{"compound": "Fm-3m Au(110) on P-4m2 InGaAs2(100) [zincblende (110)]", "method": "r²SCAN+rVV10", "minimum interfacial distance [Å]": 2.46, "interface dipole Δ [eV]": 0.47}
{"compound": "zircon TbVO4", "method": "vdW-DF-cx", "isotropic shear modulus [GPa]": 50.3, "E_iso [GPa]": 135, "Poisson coefficient ν in the isotropic approximation": 0.338, "elastic stiffness coefficient c11 [GPa]": 254, "elastic stiffness coefficient c12 [GPa]": 48.9, "elastic stiffness coefficient c13 [GPa]": 84.0, "measured": "C11 240 GPa, C12 55 GPa"}
{"compound": "Zn3MoN4", "space_group": "Pmn21", "method": "r2SCAN", "mass per unit volume [g cm⁻³]": 5.96, "energy above the lowest-energy combination of other phases [meV/atom]": -128, "cohesive energy Ec [eV per atom]": 3.99}
{"compound": "orthorhombic Ca3BiTe", "space_group": "Cmce, #64", "method": "r²SCAN+rVV10", "distance to the convex hull [meV/atom]": 83, "cohesive energy Ec [eV per atom]": 3.59, "mass per unit volume [g cm⁻³]": 4.66, "energy of formation including the spin-orbit interaction [eV per atom]": -1.232}
{"compound": "trigonal CdBePH", "space_group": "P3m1, #156", "method": "r2SCAN", "lowest q = 0 optical phonon frequency ν_opt (minus sign if imaginary) [1/cm]": 73.76}
{"compound": "1L phosphorene on a V(100) electrode", "method": "r²SCAN+rVV10 with HSE06 band edges", "remark": "the sheet didn't stay whole; this method failed a lab check: a barrier's change between two contacts, against spectra", "ΦBn [eV]": 1.22, "ΦBp [eV]": 0.298}
{"compound": "Al2O3-doped ZnO glass (14.9 mol% Al2O3)", "method": "r2SCAN", "remark": "a learned potential made the glass", "ε(0)": 11.524}
{"compound": "tetragonal Ta3As", "space_group": "I-4, #82", "method": "r2SCAN", "n(Ta 5d) per atom summed over filled states": 4.1, "band center ε_5d − EF of occupied Ta states [eV]": -2.52, "n(As 4s) per atom summed over filled states": 1.4, "band center ε_4s − EF of occupied As states [eV]": -13.13, "n(As 4p) per atom summed over filled states": 3.6, "band center ε_4p − EF of occupied As states [eV]": -5.44}
{"compound": "InP3/SiGe(100) stack", "method": "r2SCAN", "areal energy density of the interface [J/m2]": 0.41}
{"compound": "MoPt2-type WPt2", "system": "+3% biaxial strain in the (001) plane", "method": "EAM (force field)", "lowest q = 0 optical phonon frequency ν_opt (minus sign if imaginary) [1/cm]": 35.86}
{"compound": "orthorhombic Gd2OSe2", "space_group": "Pnma, #62", "system": "at 600 K", "method": "r2SCAN", "lattice thermal conductivity κL in the a direction [W m-1 K-1]": 0.71, "b-direction phonon thermal conductivity kph [W m-1 K-1]": 2.5, "phonon thermal conductivity parallel to c [W m-1 K-1]": 1.3}
{"compound": "monoclinic Cs2UO2(NO3)4 (111)", "space_group": "P21/c, #14", "method": "r²SCAN+rVV10", "VBM depth below vacuum [eV]": 6.88}
{"compound": "monoclinic C5H5Cl3Zr", "space_group": "P21/m, #11", "system": "at 1.5 GPa", "method": "r²SCAN+D3(BJ)", "calculated minimum direct band gap [eV]": 3.678}
{"compound": "orthorhombic MnFeB2", "space_group": "Pmc21, #26", "method": "r2SCAN", "remark": "metallic, and in good metals electrons carry most of the heat", "bulk modulus divided by modulus of rigidity": 1.09, "speed of sound (longitudinal) [km/s]": 8.03, "shear sound velocity [km/s]": 5.16, "average elastic wave velocity vm [km/s]": 5.66, "Debye temperature TD [K]": 832, "κL,min [W m-1 K-1]": 2.5}
{"compound": "monoclinic RhV2Se4", "space_group": "C2/m, #12", "method": "r2SCAN", "density of states at the Fermi level [per eV per atom]": 0.44}
{"compound": "triclinic AcPa9O20", "space_group": "P-1, #2", "method": "r2SCAN", "avg. Bader vol. (Ac) [Å^3]": 19.8, "avg. Bader vol. (Pa) [Å^3]": 16.4, "avg. Bader vol. (O) [Å^3]": 12.6}